r2SCAN run on TiMo3 [P2/m] finished: volume = 15.6 A^3/atom
PET-MAD-S 1.6 (machine-learned potential) run on MgCdS2 [R3m] finished: volume = 24.0 A^3/atom
r2SCAN+rVV10 run on BaSeHI [Pnma] finished: volume = 29.3 A^3/atom
PET-OMat-S+D3(BJ) (machine-learned potential) run on AlBNP [P3m1], 2 GPa finished: volume = 11.2 A^3/atom
r2SCAN+U run on ScNi2SbO6 [R3] finished: volume = 10.9 A^3/atom
MACE-MPA-0+D3(BJ) (machine-learned potential) run on InScN2 [Imma] finished: volume = 11.9 A^3/atom
r2SCAN run on PdBi2Li8O10 [C2/m] finished: volume = 10.3 A^3/atom [observed: volume 10.37 Å³/atom (diffraction)]
r2SCAN+U run on FeNbO3 [Pnma] finished: volume = 11.1 A^3/atom
PBEsol run on fcc La [Fm-3m] finished: volume = 33.3 A^3/atom [observed: volume 37.13 Å³/atom (diffraction)]
r2SCAN+rVV10 run on TlSc2InS4 [R-3m] finished: volume = 22.8 A^3/atom
PBE run on Li3Sr2Al [P63/mmc] finished: volume = 28.1 A^3/atom
HSE06 run on PbThCl3F3 [P-6] finished: volume = 21.6 A^3/atom